Calculated properties

ordered InAs0.75Sb0.25 (space group I-42m), neutral vacancy on the arsenic sublattice (site 1 of 2), 32-atom cell, chemical potentials of the pure elements | PBEsol | E_form: 2.33 eV
Ti2ZrCo3 (space group P4/mmm), lattice parameters set to Hf2ZrCo3 values | PBEsol+DMFT | largest persistent d-electron local moment in the paramagnet: 0.601 μB | max. instantaneous d moment: 1.624 μB | effective mass enhancement: 1.783
Ca4In2Sn5 (space group P2/m) | r2SCAN | absorption cross section per unit volume of a small sphere in water from 400 to 700 nm: 17 μm²/μm³ | absorption cross section per unit volume of a small sphere in water from 700 to 1350 nm: 2.9 μm²/μm³
La2Pd2SbP (space group P-6m2) | r2SCAN | ε_2^inter(3 eV): 12 | ε_2^inter(5 eV): 7.4
Fe2O3 (space group C2/m) | r2SCAN+U+rVV10 | ΔE_f: -1.61 eV per atom; vs experimental value: Fe2O3 (trigonal, R-3c): formation enthalpy = -822.2 kJ/mol (293 K)
Ca5Pt2Sn (space group I4/mcm) | r2SCAN | R(450 nm): 49 % | R(550 nm): 49 % | R(633 nm): 53 % | R(650 nm): 52 %
CdRhF6 (space group R-3) | r2SCAN | Curie–Weiss θ: -0.26 K
ZrMn4Pt15 (space group P4/mmm) | r2SCAN | N(E_F) with SOC: 0.73 per eV per atom | E_coh with spin-orbit coupling: 5.40 eV per atom
KCa2TaO5 (space group Immm) | r2SCAN | mean atomic volume: 14.4 Å3/atom
La3Ni4Sn4 (space group Immm) | r2SCAN | lightness in the CIE L*a*b* color space: 71 | color coordinate a*: 1 | colour coordinate b*: 2 | CIELAB chroma: 2
V2Pd8Au (space group C2/m) | r2SCAN | K_0: 176 GPa
Ca5Zr3F22 (space group P21212), at 300 K | r2SCAN | phonon frequency below which 50% of the heat is carried: 50 cm^-1 | phonon frequency below which 90% of the heat is carried: 181 cm^-1
Cs2PbCl6 (space group Fm-3m), evaluated at temperature T = 300 K | r2SCAN+rVV10 | wavenumber below which modes carry 50% of the heat in a polycrystal with 100 nm grains: 30 cm^-1 | wavenumber below which modes carry 90% of the heat in a polycrystal with 100 nm grains: 74 cm^-1
Zr4BN (space group P-4m2), Cu at infinite dilution | r2SCAN | dilute heat of solution of Cu: 1.31 eV | solution energy of Cu referenced to its chemical potential at saturation: 1.90 eV | ΔV_rel(Cu): 2.4 Å^3 | enthalpy of solution at saturation relative to that from the pure element: 0.60 eV
MoIr2Co (space group Ama2) | PET-OMat-S (machine-learned potential) | ΔE_f: -0.25 eV per atom
Y3In3USe8 (space group R-3m) | r2SCAN+rVV10 | largest local spin moment inside an integration sphere: 2.01 μB
ZrTa3C4 (space group Pm-3m) | r2SCAN | partial DOS of Zr 4d states at E_F per eV and Zr atom: 0.27 | partial DOS of Ta 5d states at E_F per eV and Ta atom: 0.43 | partial DOS of C 2p states at E_F per eV and C atom: 0.14
Nd2RhSi3 (space group P6/mmm) | r2SCAN | phonon energy at which the cumulative resistivity at 77 K reaches 50% of its total: 13 meV
C12H12CuN2O6 (space group Cc) | r2SCAN+rVV10 | minimum hydrogen–oxygen bond distance d_min: 0.96 angstrom | minimum hydrogen–carbon bond distance d_min: 1.08 angstrom | minimum carbon–oxygen bond distance d_min: 1.24 angstrom | minimum nitrogen–carbon bond distance d_min: 1.34 angstrom | nearest-neighbour C–C distance: 1.38 angstrom | minimum copper–oxygen bond distance d_min: 1.96 angstrom
HfZrPtSe6 (space group Cm), sheet, 2 layers | rVV10 | energy of cleavage: 0.44 J m-2
Rb4LaNd3Se8 (space group R-3m) | r2SCAN+rVV10 | distance to the convex hull: 1 meV per atom | ρ: 4.93 g/cc
Tm2ZnS4 (space group Pnma), (110) face, 2 S termination above ZnS2 | r2SCAN | surface energy per unit area: 0.83 J m-2
hexagonal BN, p-type transport | r2SCAN+SOC | absolute Seebeck coefficient S(T = 300 K) at doping level N = 1e+18 cm⁻³: 741 uV/K | absolute Seebeck coefficient S(T = 300 K) at doping level N = 1e+19 cm⁻³: 543 uV/K | absolute Seebeck coefficient S(T = 300 K) at doping level N = 1e+20 cm⁻³: 345 uV/K | absolute Seebeck coefficient S(T = 300 K) at doping level N = 1e+21 cm⁻³: 148 uV/K
K3VO4 (space group I-42m), +2% (001) biaxial strain | PET-OMat-S (machine-learned potential) | strain energy E_s: 1.230 meV per atom | average in-plane stress (σ_xx + σ_yy)/2 (tensile > 0): 0.324 GPa
HfZrCuGe4 (space group Cmcm) | r2SCAN | calculated E_gap: 0.00 eV
ordered Hf0.5Zr0.5O2 (space group Pc), vacancy on the zirconium sublattice next to silicon substituting for hafnium, ordered alloy structure | r2SCAN (remark: Si_Hf–v_Zr(0) can rearrange into a lower defect; the host may rearrange around Si_Hf–v_Zr(0); Si_Hf–v_Zr can rearrange into a lower defect; v_Zr(0) can rearrange into a lower defect; the host may rearrange around v_Zr(0); v_Zr can rearrange into a lower defect) | pair binding energy for Si_{Hf}^× + V_{Zr}^× ⇌ (Si_{Hf}-V_{Zr})^× (> 0 is attractive): 0.74 eV
CsNaO (space group P4/nmm) | r2SCAN+rVV10 | average electron effective mass: 0.37 m_0
ScCoSn (space group Pnma) | r2SCAN | scandium electric field gradient (V_zz): -2.12 ×10²¹ V/m² | EFG asymmetry parameter η at the Sc site: 0.49 | magnitude of C_Q(Sc): 11.3 MHz | highest-frequency Sc NQR line: 2.35 MHz | cobalt electric field gradient (V_zz): -4.87 ×10²¹ V/m² | EFG asymmetry parameter η at the Co site: 0.60
PrAuSn (space group P63mc) | r2SCAN+SOC (remark: The undoped crystal's own electrons and holes change the coefficient by 10 μV/K or more up to 10²⁰ per cm³ at 300 K, up to 10²⁰ at 600 K and up to 10²⁰ at 900 K, and the second set's often at heavier doping and lower temperature too. Those values, of which some even have their sign reversed, hang on the overlap, and on giving electrons and holes the same relaxation time. r2SCAN can close a real gap. In the DFT code and without spin-orbit coupling, HSE06 gives these bands no gap) | σ_aa/τ at zero doping and T = 300 K: 50 ×10¹⁸ per Ω m s | σ_aa/τ at zero doping and T = 600 K: 55 ×10¹⁸ per Ω m s | σ_aa/τ at zero doping and T = 900 K: 59 ×10¹⁸ per Ω m s | σ_cc/τ at zero doping and T = 300 K: 18 ×10¹⁸ per Ω m s | σ_cc/τ at zero doping and T = 600 K: 21 ×10¹⁸ per Ω m s | σ_cc/τ at zero doping and T = 900 K: 25 ×10¹⁸ per Ω m s
K2Ti2O5 (space group C2/m) | HSE06 | calculated E_gap: 5.05 eV
CaB6 (space group Pm-3m) | r2SCAN | G: 92.3 GPa | modulus of elasticity in tension: 231 GPa | Poisson's ratio ν: 0.25 | ρ: 2.46 g/cc | inverse volume compressibility: 155 GPa | A_U: 3.7; vs experimental value: Young's modulus = 451 GPa (298 K), density = 2.45 g/cm³, bulk modulus = 170 GPa (powder, synchrotron XRD in a diamond anvil cell at room temperature)
La2Mo2Si2C (space group C2/m) | r2SCAN | ρλ along the worst axis: 77.0 ×10⁻¹⁶ Ω m²